Simulation summary

r2SCAN+rVV10 gives lanthanum sesquisulfide (La2S3) [C2/m, monoclinic] a mean atomic volume of 31.2 A^3/atom. Experiment gives La2S3 (Pnma) a volume of 25.78 Å³/atom (diffraction).
r2SCAN predicts that V4Mn2CoSi [R-3m, rhombohedral] has a mean atomic volume of 13.0 A^3/atom.
r2SCAN predicts that hafnium silicate (HfSiO4) [I4_1/amd, tetragonal] (under uniaxial strain of -3% in the [110] direction) has a mean atomic volume of 10.7 A^3/atom. In the lab, unstrained HfSiO4 (I41/amd) shows a volume of 10.73 Å³/atom (diffraction).
PET-OMat-S (machine-learned potential) predicts that RuSn4 [P3121] has a mean atomic volume of 23.8 A^3/atom.
MACE-MPA-0 (machine-learned potential) gives Na5LiO6 [R32, rhombohedral] a mean atomic volume of 13.2 A^3/atom.
r2SCAN predicts that CaCrH5 [Pnma] has a mean atomic volume of 8.9 A^3/atom.
PET-OMat-S (machine-learned potential) predicts that NiCo2Sn2 [P3m1, trigonal] has a mean atomic volume of 15.7 A^3/atom.
r2SCAN gives rock salt potassium chloride [Fm-3m, cubic] a mean atomic volume of 31.1 A^3/atom. In the lab, it shows a volume of 30.94 Å³/atom (diffraction).
r2SCAN gives Ga3B4N6As [R3m, rhombohedral] a mean atomic volume of 9.4 A^3/atom.
LAK predicts that CaAl2Si2-type BaCd2As2 (at 0.5 GPa) has a mean atomic volume of 29.0 A^3/atom.
PBEsol0 predicts that Pb3Hg2SeTe4 [R-3m, rhombohedral] has a mean atomic volume of 29.7 A^3/atom.
r2SCAN gives Nb3VS6 [P6_322, hexagonal] a mean atomic volume of 17.8 A^3/atom.
GFN1-xTB (tight binding) gives In3PAs2 [Pm, monoclinic] a mean atomic volume of 27.5 A^3/atom.
PBEsol gives InGa3Al4N8 [R3m] a mean atomic volume of 11.4 A^3/atom.
r2SCAN+rVV10 gives HgBe4Se5 [Pna21] a mean atomic volume of 18.9 A^3/atom.
r2SCAN gives Ni4Pd2Pt [Cmmm, orthorhombic] a mean atomic volume of 12.8 A^3/atom.
PBEsol+U predicts that ramsdellite TiO2 [Pnma] (at 5 GPa) has a mean atomic volume of 11.0 A^3/atom. When TiO2 (Pnma) at ambient pressure is measured, the volume is 11.43 Å³/atom (diffraction).
r2SCAN predicts that AcAlIO6 [P312] has a mean atomic volume of 14.0 A^3/atom.
r2SCAN predicts that Ba6PtZn [P-31c, trigonal] has a mean atomic volume of 53.1 A^3/atom.
r2SCAN predicts that Mg2Mn3O7 [P-1, triclinic] has a mean atomic volume of 10.6 A^3/atom.
LDA gives K2PbSnP2 [P3m1, trigonal] a mean atomic volume of 28.3 A^3/atom.
SevenNet-0 (machine-learned potential) gives Sb4N6S [Pnnm, orthorhombic] a mean atomic volume of 21.5 A^3/atom.
r2SCAN gives Pd2SnGe [P2_1/m, monoclinic] a mean atomic volume of 17.9 A^3/atom.
r2SCAN predicts that Mn2CuSn2 [Pmma, orthorhombic] has a mean atomic volume of 17.7 A^3/atom.